Simulation summary

La [Pm-3n, No. 223]; r²SCAN+rVV10; volume 35 Å³/atom; vs experimental value: La (Fm-3m): volume = 37.30 Å³/atom (diffraction)